## F$_{6}$In$_{2}$Zr (P$\bar{3}$m1)
DFT (PBE) results
density ρ: 3.24 g/cm^3
cohesive energy per atom: 4.83 eV atom⁻¹

## K$_{2}$Te$_{3}$Zr (Cmc2$_{1}$)
r2SCAN+rVV10 results
density ρ: 3.90 g/cm^3
cohesive energy per atom: 3.73 eV atom⁻¹

## B$_{2}$CrGeMo$_{4}$ (I4/mcm), no spin
r2SCAN meta-GGA results
density ρ: 8.94 g/cm^3
cohesive energy per atom: 5.58 eV atom⁻¹
electronic density of states at the Fermi level N(E$_{F}$): 0.657 per eV per atom

## B$_{2}$Mo$_{5}$P (I4/mcm)
r2SCAN meta-GGA results
density ρ: 8.94 g/cm^3
energy relative to competing phases: 1 meV atom⁻¹
cohesive energy per atom: 5.93 eV atom⁻¹
electronic density of states at the Fermi level N(E$_{F}$): 0.60 per eV per atom

## BeTe (F-43m), +0.75% biaxial strain in the (001) plane
DFT (PBEsol) results
density ρ: 5.089 g/cm^3
avg. NN distance r$_{NN}$: 2.437 Å
shortest Te–X distance (X in the first shell): 2.437 Å
maximum distance from Te to its first-shell neighbors: 2.437 Å
perpendicular strain ε$_{⊥}$ along the (001) normal: -0.612 %
experiment: unstrained BeTe (zincblende, F-43m): density = 5.09 g/cm³ (calculated (X-ray) density)

## CsK$_{2}$P (Fm$\bar{3}$m)
r2SCAN meta-GGA results
density ρ: 2.994 g/cm^3
avg. NN distance r$_{NN}$: 3.520 Å
lattice parameter a: 8.129 Å
mean bond length between the P site and its 8 nearest neighbours: 3.520 Å

## FeVO3(OH) (Cc)
r2SCAN+U results
density ρ: 4.47 g/cm^3

## AgF$_{6}$Sc (P2$_{1}$/c)
r2SCAN+rVV10 results
density ρ: 4.05 g/cm^3
energy relative to competing phases: 17 meV atom⁻¹
cohesive energy per atom: 4.30 eV atom⁻¹

## Au$_{4}$LaMn$_{2}$ (I4/mmm)
r2SCAN meta-GGA results
density ρ: 12.66 g/cm^3
energy relative to competing phases: -19 meV atom⁻¹
cohesive energy per atom: 4.05 eV atom⁻¹
electronic density of states at the Fermi level N(E$_{F}$): 0.56 per eV per atom

## Cl$_{3}$CuLa$_{3}$ (Pm$\bar{3}$m)
r2SCAN meta-GGA results
density ρ: 4.71 g/cm^3
energy relative to competing phases: 10 meV atom⁻¹
cohesive energy per atom: 4.46 eV atom⁻¹
electronic density of states at the Fermi level N(E$_{F}$): 0.92 per eV per atom

## SbTaTc$_{2}$ (Fm$\bar{3}$m)
r2SCAN meta-GGA results
density ρ: 12.82 g/cm^3
cohesive energy per atom: 6.03 eV atom⁻¹
electronic density of states at the Fermi level N(E$_{F}$): 0.09 per eV per atom

## RbCa(N3)2Br (Cmmm)
r2SCAN meta-GGA results
density ρ: 2.15 g/cm^3
energy relative to competing phases: 141 meV atom⁻¹
cohesive energy per atom: 4.18 eV atom⁻¹

## Mn5FeIr4 (I41md)
r2SCAN meta-GGA results
density ρ: 13.53 g/cm^3
energy relative to competing phases: 52 meV atom⁻¹
cohesive energy per atom: 5.28 eV atom⁻¹
electronic density of states at the Fermi level N(E$_{F}$): 0.67 per eV per atom

## GeHf$_{2}$P (P6$_{3}$/mmc)
DFT (PBEsol) results
density ρ: 10.35 g/cm^3
electronic density of states at the Fermi level N(E$_{F}$): 0.74 per eV per atom

## CuP$_{2}$Y (P2$_{1}$/m)
r2SCAN meta-GGA results
density ρ: 5.22 g/cm^3
energy relative to competing phases: 12 meV atom⁻¹
cohesive energy per atom: 4.70 eV atom⁻¹
electronic density of states at the Fermi level N(E$_{F}$): 0.12 per eV per atom

## InTh (Fd$\bar{3}$m)
DFT (PBEsol) results
density ρ: 10.42 g/cm^3
electronic density of states at the Fermi level N(E$_{F}$): 1.20 per eV per atom

## B$_{27}$Bi$_{8}$F$_{9}$O$_{36}$ (P1), no spin
r2SCAN+rVV10 results
density ρ: 4.23 g/cm^3

## delta-strontium metasilicate
r2SCAN meta-GGA results
density ρ: 3.84 g/cm^3
energy relative to competing phases: 16 meV atom⁻¹
cohesive energy per atom: 6.25 eV atom⁻¹
experiment: SrSiO3 (hexagonal SrSiO3): density = 3.65 g/cm³ (single crystal)

## As$_{2}$Ba$_{2}$OSr$_{2}$ (I4/mmm)
r2SCAN meta-GGA results
density ρ: 4.92 g/cm^3
energy relative to competing phases: -59 meV atom⁻¹
cohesive energy per atom: 4.20 eV atom⁻¹

## orthorhombic ruthenium ditelluride
DFT (PBEsol) results
density ρ: 8.666 g/cm^3
avg. NN distance r$_{NN}$: 2.621 Å
lattice parameter a: 5.285 Å
unit-cell parameter b: 6.408 Å
lattice parameter c: 4.031 Å
mean bond length between the Ru site and its 6 nearest neighbours: 2.633 Å
experiment: a = 5.292, b = 6.404, c = 4.012 Å (on the paper's own axes); RuTe2 (pyrite, Pa-3): density = 9.066 g/cm³

## Ga$_{16}$O$_{23}$ (R$\bar{3}$m)
r2SCAN meta-GGA results
density ρ: 6.02 g/cm^3
energy relative to competing phases: 75 meV atom⁻¹
cohesive energy per atom: 4.82 eV atom⁻¹

## Ag$_{2}$Mg$_{3}$Sn$_{3}$ (Imm2)
r2SCAN meta-GGA results
density ρ: 5.63 g/cm^3
energy relative to competing phases: 97 meV atom⁻¹
cohesive energy per atom: 2.65 eV atom⁻¹
electronic density of states at the Fermi level N(E$_{F}$): 0.41 per eV per atom

## AlB2-type WB2 (P6/mmm)
r2SCAN meta-GGA results
density ρ: 13.00 g/cm^3
energy relative to competing phases: 319 meV atom⁻¹
cohesive energy per atom: 6.83 eV atom⁻¹
electronic density of states at the Fermi level N(E$_{F}$): 0.43 per eV per atom
experiment: WB2 (hexagonal): density = 12.75 g/cm³

## SbSeI (antimony selenoiodide) (F$\bar{4}$3m)
r2SCAN+rVV10 results
density ρ: 5.09 g/cm^3
energy relative to competing phases: 39 meV atom⁻¹
cohesive energy per atom: 2.64 eV atom⁻¹
experiment: SbSeI (Pnma): density = 5.88 g/cm³ (298 K, X-ray)

## Li3(N3)Br2 (C2)
r2SCAN meta-GGA results
density ρ: 2.50 g/cm^3

## Ti₂Mn₂H (Imma)
r2SCAN meta-GGA results
density ρ: 5.71 g/cm^3
cohesive energy per atom: 3.84 eV atom⁻¹
electronic density of states at the Fermi level N(E$_{F}$): 0.58 per eV per atom

## full-Heusler Ba$_{2}$HgSn
r2SCAN meta-GGA results
density ρ: 6.55 g/cm^3
energy relative to competing phases: -32 meV atom⁻¹
cohesive energy per atom: 2.70 eV atom⁻¹

## MnNi$_{4}$P (Pmn2$_{1}$)
r2SCAN meta-GGA results
density ρ: 7.90 g/cm^3
cohesive energy per atom: 4.50 eV atom⁻¹
electronic density of states at the Fermi level N(E$_{F}$): 0.569 per eV per atom

## BePdV (Pnma)
r2SCAN meta-GGA results
density ρ: 7.57 g/cm^3
energy relative to competing phases: 135 meV atom⁻¹
cohesive energy per atom: 4.44 eV atom⁻¹
electronic density of states at the Fermi level N(E$_{F}$): 0.55 per eV per atom

## Li3BiO4 (C2/m)
r2SCAN meta-GGA results
density ρ: 5.96 g/cm^3
energy relative to competing phases: 22 meV atom⁻¹
cohesive energy per atom: 3.95 eV atom⁻¹

## lanthanum ytterbium oxide perovskite
r2SCAN meta-GGA results
density ρ: 8.10 g/cm^3
energy relative to competing phases: -1 meV atom⁻¹
cohesive energy per atom: 6.47 eV atom⁻¹

## TlSbS2 (P21/c)
r2SCAN meta-GGA results
density ρ: 5.93 g/cm^3
energy relative to competing phases: 13 meV atom⁻¹
cohesive energy per atom: 3.04 eV atom⁻¹
experiment: TlSbS2 (weissbergite, P-1): density = 6.1 g/cm³ (X-ray)